DFT results

## cubic BaHg in Pm-3m
r2SCAN meta-GGA results
calculated E$_{gap}$: 0.00 eV
measured: band gap 0 eV (CsCl type, a metal, no gap)

## CaF2 in Pnma
HSE06 hybrid DFT results
calculated E$_{gap}$: 9.97 eV
measured: CaF2 (Fm-3m): band gap 12.1 eV (bulk)

## chalcopyrite BeSiAs2 in I-42d
GW (G0W0 from r2SCAN) results
calculated E$_{gap}$: 1.92 eV

## rhombohedral MgGa$_2$Se$_2$S$_2$ in R-3m
r2SCAN+rVV10 results
calculated E$_{gap}$: 1.82 eV

## trigonal BaMgZn$_2$Si$_2$ in P-3m1
HSE06 hybrid DFT results
calculated E$_{gap}$: 0.00 eV

## rhombohedral Ni$_3$Pt$_4$ in R3
HSE06 hybrid DFT results
calculated E$_{gap}$: 0.00 eV

## Sr3Sc2O5Cl2 in I4/mmm
HSE06 hybrid DFT results
calculated E$_{gap}$: 5.78 eV

## monoclinic AgBi$_3$O$_6$ in P2/m, at the lattice parameters of CuBi$_3$O$_6$
mBJ results
calculated E$_{gap}$: 1.22 eV

## tetragonal Er$_2$Be$_2$SiO$_7$ in P-42$_1$m
r2SCANh results
remark: 4f levels left out
calculated E$_{gap}$: 6.74 eV

## wurtzite CdTe in P6$_3$mc, under 4 GPa pressure
HSEsol results
calculated E$_{gap}$: 1.82 eV
measured: CdTe (wurtzite, P63mc): band gap 1.53 eV (nanostructure, micro-photoluminescence)

## monoclinic FeCo$_2$Ni in P2/m
SCAN+rVV10 results
calculated E$_{gap}$: 0.00 eV

## Zr$_5$In$_3$, (110) thin film, film thickness ca. 8 Å, Miller indices {101} referred to the underlying tetragonal lattice
vdW-DF results
calculated E$_{gap}$: 0.00 eV

## orthorhombic La$_5$Al$_2$ in Ibam
r2SCAN meta-GGA results
calculated E$_{gap}$: 0.00 eV

## hexagonal CsAcSe$_2$ in P6$_3$/mmc
SCAN+rVV10 results
calculated E$_{gap}$: 2.79 eV

## monoclinic Rb$_2$PmDySe$_4$ in P2/m
HSE06 hybrid DFT results
remark: 4f levels left out
calculated E$_{gap}$: 2.65 eV

## orthorhombic RbCuZrS$_3$ in Cmcm
HSE06+D3 results
calculated E$_{gap}$: 1.47 eV
measured: band gap 1.44 eV (diffuse reflectance)

## CaLaAuIn in F-43m
r2SCAN meta-GGA results
calculated E$_{gap}$: 0.00 eV

## orthorhombic PtSiS in Pbca
r2SCAN+rVV10 results
calculated E$_{gap}$: 1.42 eV

## HfMo in Fd-3m
HSE06 hybrid DFT results
calculated E$_{gap}$: 0.00 eV

## tetragonal Cs$_2$KPa$_2$O$_7$ in I4/mmm
HSE06 hybrid DFT results
calculated E$_{gap}$: 0.11 eV

## monoclinic PbSn$_2$ZnS$_4$ in Cm, -3% (100) biaxial strain
HSEsol results
calculated E$_{gap}$: 0.98 eV

## monoclinic In$_2$TiS$_5$ in C2/m
HSE06 hybrid DFT results
calculated E$_{gap}$: 1.66 eV

## Fe11Si5 in Pm-3m
r2SCAN meta-GGA results
calculated E$_{gap}$: 0.00 eV

## orthorhombic Sr$_2$CdO$_3$ in Imm2, +0.8% (001) biaxial strain
HSE06 hybrid DFT results
calculated E$_{gap}$: 2.78 eV